DFT results

We ran r²SCAN on tetragonal Ba2Pt3AgZn4 (No. 115) and found that its shear modulus μ is 21.8 GPa, its elastic modulus (E) is 60.0 GPa, its negative ratio of transverse to axial strain is 0.38, its density is 9.64 g/cm³, its bulk modulus B is 80.7 GPa and its elastic anisotropy index Aᵁ is 0.84.
When orthorhombic LaAu2In4 (No. 62) is calculated with r²SCAN, the shear modulus μ is 31.4 GPa, the elastic modulus (E) is 83.0 GPa, the negative ratio of transverse to axial strain is 0.32, the density is 10 g/cm³, the bulk modulus B is 76.8 GPa and the elastic anisotropy index Aᵁ is 0.35.
When orthorhombic Pb3O2Br2 (No. 62) is calculated with r²SCAN+rVV10, the shear modulus μ is 13.9 GPa, the elastic modulus (E) is 35.7 GPa, the negative ratio of transverse to axial strain is 0.29, the density is 7.68 g/cm³, the bulk modulus B is 27.1 GPa and the elastic anisotropy index Aᵁ is 1.0.
We ran r²SCAN on tetragonal YB2C2 (No. 140) and found that its shear modulus μ is 123 GPa, its elastic modulus (E) is 302 GPa, its negative ratio of transverse to axial strain is 0.23, its density is 4.37 g/cm³, its bulk modulus B is 161 GPa and its elastic anisotropy index Aᵁ is 1.2. When YB2C2 (P4/mbm) is measured, the shear modulus is 87 GPa (polycrystal), the Young's modulus is 207 GPa (polycrystal) and the bulk modulus is 116 GPa (polycrystal).